Simulation summary

LiBaInP2 (space group Pmc2_1, No. 26) / DFT-PBE / net magnetization: 0.00 μB/atom
BAs (space group P63/mmc), sheet, 3 layers / vdW-DF-cx / energy of cleavage: 0.40 J/m²
Cs2Se2O5 (space group C2/c, No. 15), gap: G0W0 / the Bethe-Salpeter equation (on r2SCAN's bands) / S1 exciton binding energy (BSE): 2.008 eV / energy of the first bright exciton relative to the lowest singlet exciton: 4 meV / energy difference ΔE between the first non-dark singlet state and the lowest singlet state: 4 meV / total oscillator strength f_tot of the first bright exciton: 0.56 per nm³ / oscillator strength f of the lowest-energy bright exciton, maximized over light polarization: 1.7 per nm³ / ΔEST: 760.5 meV
Ba2Zr3O8 (space group C2/m) / DFT-HSE06 / theoretical E_gap: 5.46 eV
Cu3AlRh2O6 (space group C2/m, No. 12) / AM05 (remark: doubtful: it includes the strain energy of another functional's geometry) / formation energy: -1.08 eV/atom
antifluorite Rb2Te (space group Fm-3m, No. 225) / DFT (LDA) / V/N: 47.0 Å3/atom
LaLuV2O8 (space group I-4m2, No. 119) / DFT-PBEsol / conduction-band effective mass: 1.16 m_0
Pd2Sb (space group I4/mmm, No. 139) / DFT-r2SCAN / V/N: 17.9 Å3/atom
GaB2P3 (space group I-4m2) / DFT-PBEsol / lowest ω_opt(Γ) (< 0 if imaginary): 132.2 cm^-1 / isotropic average of the lattice thermal conductivity tensor at 300 K: 80.41 W/m·K / κ_lat ⊥ c at 300 K: 99.61 W/m·K / direction-averaged lattice contribution to the thermal conductivity at 300 K with every element isotopically pure: 86.08 W/m·K
CaHfF6 (space group Fm-3m) / DFT-r2SCAN / formation energy: -4.14 eV/atom
Lu2Ru3Si5 (space group Ibam, No. 72) / DFT-PBE / lowest ω_opt(Γ) (< 0 if imaginary): -65.12 cm^-1
ordered Na0.5Li0.5ZnSb (space group P-4m2, No. 115) / r2SCAN+rVV10 / formation energy: -0.38 eV/atom
TbBiTe3 (space group Fddd, No. 70) / DFT-HSE06 (remark: 4f levels left out) / theoretical Eg^dir: 0.95 eV
TeI (space group C2/m, No. 12) / r2SCAN+rVV10 with independent particles and HSE06's gap / ε∞ (IPA): 12.10 / polarization-dependent absorption edge shift: 0.54 eV / theoretical maximum solar cell efficiency for a film 500 nm thick: 22.0 % / abs. coeff. (589 nm): 32.85 per μm; vs lab value: TeI (α, P-1): electronic permittivity 12
Ba3GaO3(BO3) (space group P-3, No. 147), no spin / r2SCAN+U / D_calc: 4.89 g cm⁻³
LuRh3C (space group Pm-3m) / DFT-r2SCAN / energy width of the hyperbolic regime: 0.00 eV / chroma √(a*² + b*²): 7 / lightness index L*: 79 / red–green coordinate a*: -7 / yellowness (b*): 2 / minimum plasma frequency over polarization directions: 1.59 eV
SrAlSi3 (space group I4mm) / DFT-r2SCAN / compression modulus: 71 GPa
La2ScAlO6 (space group Cm, No. 8) / MS2 / hole eff. mass (directional harmonic avg.): 2.454 m_0
La2Co3 (space group Cmce, No. 64), double counting: fixed, kelvin: 600 / PBEsol+DMFT at 600 K with a fixed double counting, paramagnetic / gap in the paramagnetic DMFT spectral function: 0.0 eV / m*/m_band (DMFT): 2.1 / γ per formula unit (DMFT): 60.8 mJ/(mol K²) / DMFT long-time local moment along one axis in the paramagnetic state, maximum over sites: 0.6 μB / maximum DMFT instantaneous local moment √⟨m_z²⟩: 1.57 μB
NaCl-type SrO / PBE+D3 / formation energy: -2.80 eV/atom; vs lab value: formation enthalpy -592 kJ/mol (298 K, Kubaschewski thermochemical tables)
Hf2CP (space group R3m) / DFT-r2SCAN / product of resistivity and electron mean free path in the ab plane: 19.84 10⁻¹⁶ Ω m² / ρ0λ along c: 13.78 10⁻¹⁶ Ω m²
rock salt PbS, -1.5% biaxial strain in the (111) plane / DFT-PBEsol (remark: without LO-TO splitting) / top zone-centre optical mode: 87 cm^-1; vs lab value: unstrained PbS (Fm-3m): highest zone-centre phonon 65.04 cm⁻¹ (300 K, zone-centre TO phonon)
TiCrS4 (space group P2/m), sheet, 1 layer / rev-vdW-DF2 / energy of cleavage: 0.42 J/m²
Y2SeS2 (space group Immm, No. 71) / diffusion Monte Carlo on cohesion (with LDA's fixed nodes, against r2SCAN) / diffusion Monte Carlo correction to the cohesive energy: 0.12 eV/atom
TlCuBeSe2 (space group Cccm) / r2SCAN+rVV10 / D_calc: 7.10 g cm⁻³ / formation energy with respect to competing phases: 44 meV per atom / E_coh per atom: 3.68 eV/atom
K2ZnO2 (space group Ibam) / DFT-r2SCAN / D_calc: 3.49 g cm⁻³ / formation energy with respect to competing phases: -18 meV per atom / E_coh per atom: 3.25 eV/atom; vs lab value: density 3.36 g/cm³ (orthorhombic)
Ba3AlSnF5 (space group R-3m, No. 166) / DFT (LDA) / V/N: 20.8 Å3/atom
body-centered cubic Nb, at 6 GPa / GFN1-xTB (tight binding) / V/N: 18.1 Å3/atom; vs lab value: Nb (Im-3m) at ambient pressure: volume 17.98 Å³/atom (diffraction)
Zr(HPO3)2 (space group P-3m1, No. 164) / DFT-HSE06 / theoretical Eg^dir: 6.07 eV
Ti5As6 (space group P-31c, No. 163) / DFT-r2SCAN / net magnetization: 0.00 μB/atom
KScO2 (space group Pna2_1, No. 33) / DFT-r2SCAN / D_calc: 2.66 g cm⁻³ / formation energy with respect to competing phases: 92 meV per atom / E_coh per atom: 5.57 eV/atom; vs lab value: KScO2 (α-NaFeO2 type, R-3m): density 3.46 g/cm³ (powder)
B2 RuAl / DFT-r2SCAN / total EPC strength λ: 0.390 / electron MFP at 300 K: 8.726 nm